At the r2SCAN+rVV10 and r2SCAN level, ZnIn2S4 (P63mc) shows a maximum longitudinal piezoelectric stress coefficient of 1.09 C/m2, a maximum longitudinal piezoelectric coefficient d33* of 18.0 pC/N, a largest shear component of the piezoelectric strain tensor of 13.7 pC/N, a magnitude of the hydrostatic piezoelectric coefficient dh of 15.7 pC/N, a maximum g33 over all directions of 144 mV m/N and a maximum k_t² of 14.8 %.
According to PBEsol, InGa4As4Sb (#44) has a Debye characteristic temperature from elastic data of 289.2 K.
According to r2SCAN, Mg3AuAl3Si2 (P-62m) has a colour parameter L* of 81, a CIELAB a* of 6, a yellowness (b*) of -1 and a C*ab of 6.
At the r2SCAN level, Y4ScMg (#123) shows a D(EF) of 0.98 per eV per atom.
At the PET-OMat-S (machine-learned potential) level, EuCuSF (#129) shows a volume per atom of 16.6 A^3/atom. Experimentally, it has a volume of 16.85 Å³/atom (diffraction).
At the r2SCAN level, the ScZr4N4(001) surface (#12) shows a work function φ of 3.26 eV.
At the PBEsol level, Ba2Sr2Ti2Te7Se (#1) (P = 2 GPa) shows an a of 7.098 angstrom, a b-axis lattice constant of 7.106 angstrom, a lattice constant c of 9.387 angstrom, a mass density of 5.623 g/cm3, an average nearest-neighbour interatomic distance of 2.734 angstrom and a minimum first-shell distance around Te of 2.549 angstrom.
According to r2SCAN+DMFT at 600 K with a fixed double counting, VCo (Pm-3m) has a share of the density of states projected onto magnetic ions at the poorer gap edge in dynamical mean-field theory (0 if there is no gap or a wide band sets it) of 0.00 %.
At the r2SCAN+SOC level, a neutral missing Si atom (V_Si) in Zr2Cu2GeSiSb2 (#115) (simulation box of 32 atoms) shows an electronic density of states near the Fermi level (within about 0.4 eV) of 0.240 states/eV per atom.
According to HSE06, Sr3NiPtO6 (#167) has a calculated energy band gap of 4.19 eV.
At the r2SCAN level, Y2SiO5 (P21/c) shows a dE_g/dP of 20.3 meV/GPa, a calculated bandgap volume deformation potential αV of -3.05 eV, a calculated rate of change of the minimum vertical gap with the natural logarithm of volume of -3.32 eV and a bulk modulus −V(∂P/∂V) of 150 GPa. Experimentally, Y2SiO5 (C2/c) has a bulk modulus of 108 GPa (polycrystal, impulse excitation).
According to r2SCAN, Y3Si5 in contact with Si(111), with Ti segregated at the interface has an interfacial energy σ of 0.16 J m-2.